When Sr3Co4Ga4 (space group I-43m, #217) is calculated with r²SCAN (remark: metallic, and in good metals electrons carry most of the heat), the bulk-to-shear modulus ratio is 1.71, the longitudinal sound velocity vL is 4.40 km/s, the transverse acoustic velocity is 2.52 km/s, the mean acoustic wave velocity is 2.80 km/s, the Debye temperature TD is 308 K and the minimum lattice thermal conductivity κ_min is 0.72 W m⁻¹ K⁻¹.
We ran PBE0 on the (Al_Si + Y_Zr) complex in zircon-type ZrSiO4 and found that its pair binding energy (positive = bound) for Al_Si^× + Y_Zr^× → (Al_Si–Y_Zr)^× is 0.25 eV, its pair binding energy (positive = bound) for Al_Si^× + Y_Zr′ → (Al_Si–Y_Zr)′ is 0.11 eV and its pair binding energy (positive = bound) for Al_Si′ + Y_Zr′ → (Al_Si–Y_Zr)′′ is -0.43 eV.
We ran r²SCAN on CaMg2Cu9 (space group P63/mmc, #194) and found that its interband imaginary permittivity ε″ at 3 eV is 6.9 and its interband imaginary permittivity ε″ at 5 eV is 4.4.
We ran HSE06 on a C_N center in Zn2GeSiN4 (space group P21, #4) (2a position with (x, y, z) = (0.44, 0.87, 0.39)) and found that its charge-state transition level (-1/0) referenced to the VBM is 1.64 eV and its charge-state transition level (-1/0) under the CBM is 2.52 eV.
We ran r²SCAN on Mn2FeRu (space group F-43m, #216) and found that its shortest Mn–Fe bond length is 2.61 Å, its smallest manganese–manganese separation d_min is 2.61 Å and its shortest Mn–Ru bond length is 2.61 Å.
We ran r²SCAN+rVV10 on TiO2(100) (P42/mnm)/RuO2(100) (remark: it rests on a soft mode; an idealized interface; this method failed its lab check) and found that its inverse areal capacitance of the interface with ions free to relax is 0.8 m²/F and its static EOT adder with relaxed ions is 0.3 Å.
When the Si(111)–PtSi interface, with Sr segregated at the interface is calculated with r²SCAN with HSE06 band edges (remark: this method failed its lab check), the Schottky barrier height for electrons is 0.53 eV and the Schottky barrier height for holes is 0.58 eV.
We ran r²SCAN on Pt2SeS (space group P-4m2) and found that its Froehlich coupling parameter of the electron polaron is 0.219, its electron polaron binding energy is 3.2 meV, its electron polaron effective mass is 0.87 m_0 and its mean polar LO phonon energy is 14 meV.
We ran r²SCAN+rVV10 on CuPd5Te8 (space group F-43m, #216) and found that its number of electrons in occupied 5p states per Te atom is 4.2 and its Te 5p-band center vs. EF (occupied states) is -3.52 eV.
When Mg2ZnN2 (space group I4/mmm) (at 300 K) is calculated with r²SCAN, the median mean free path of heat-carrying phonons is 38 nm, the median group velocity of heat-carrying phonons is 4.4 km/s and the median τ of heat-carrying phonons is 8.3 ps.
Measurements on Ag2Mo2O7 (P-1) find a smallest direct gap of 2.71 eV (diffuse reflectance). We ran HSE06 on Ag2Mo2O7 (space group P-1, #2) and found that its computed lowest direct bandgap is 3.505 eV.
We ran r²SCAN+rVV10 on SnGeOF2 (space group C2/m, #12) and found that its number of electrons in occupied 4p states per Ge atom is 1.2, its centre of gravity of the occupied Ge 4p states with respect to the top of the valence band is -3.58 eV, its number of electrons in occupied 2p states per O atom is 5.0, its centre of gravity of the occupied O 2p states with respect to the top of the valence band is -3.86 eV, its number of electrons in occupied 2p states per F atom is 5.6 and its centre of gravity of the occupied F 2p states with respect to the top of the valence band is -5.01 eV.
When interstitial H in La3Cu3Bi4 (space group I-43d) (in the growth that favours it most) is calculated with r²SCAN+rVV10 with HSE06 band edges (remark: further charges may be stable), the formation energy for EF in the middle of the band gap is 1.29 eV.
When CaAgF4 (space group I4/mcm, #140) is calculated with SCAN+rVV10, the DOS within ~0.4 eV of EF is 0.442 states/eV per atom.
We ran BEEF-vdW on In3AlAs2Sb2 (space group Cmm2, #35) (uniaxially strained by -1% along [010]) and found that its E(ε) − E(0) is 0.654 meV/atom and its applied uniaxial stress (σ > 0 for tension) is -0.621 GPa.
We ran r²SCAN on SrCa3Pu2N6 (space group C2/m) and found that its ΔE_hull is 26 meV/atom, its cohesive energy per atom is 4.87 eV atom⁻¹ and its calculated density is 6.98 g/cm^3.